Crystal; Space group; System; experiment; Method; Remark; Result
Os(0001) at −2% strain, 230 °C, 10000 Pa; -; -; -; VASP (RPBE); -; "lowest exchange energy with the second layer 0.00 eV; barrier of O + H 1.43 eV; barrier of OH + H 0.90 eV; log10 of the cleaning time in seconds 1.73"
Pb3Cs2S4; R3; -; -; r²SCAN; -; volume 40 Å³ per atom
ZnCsBrCl3; P1; -; -; r²SCAN; -; "density 2.98 g/cm³; cohesive energy 2.68 eV/atom"
GdNi3Sn2; P6/mmm; -; -; GGA-PBE; -; "shear modulus 37 GPa; Young's modulus 99 GPa"
Ag2BaSe2; P-3m1; -; -; r2SCAN+rVV10; without LO-TO splitting; top optical phonon 165 cm⁻¹
NiAs-type TiTe; -; double counting: fixed, kelvin: 600; -; PBEsol+DMFT at 600 K with a fixed double counting, paramagnetic; -; "paramagnet's gap by DMFT 0.0 eV; mass enhancement by DMFT 1.5; electronic heat capacity coefficient γ by DMFT, per formula unit 6.5 mJ/(mol K²); paramagnet's largest lasting local moment along one axis by DMFT 0.4 μB; largest instantaneous local moment along one axis by DMFT 1.77 μB"
hexagonal TaB2; -; -; volume 8.90 Å³/atom (diffraction); PET-OMAD-S (machine-learned potential); -; volume 9 Å³ per atom
CuBa2NaO4; I4/mmm; -; -; r²SCAN; -; "energy to give off O2 3.53 eV per molecule; mass that the first step gives off as O2 3.8 %"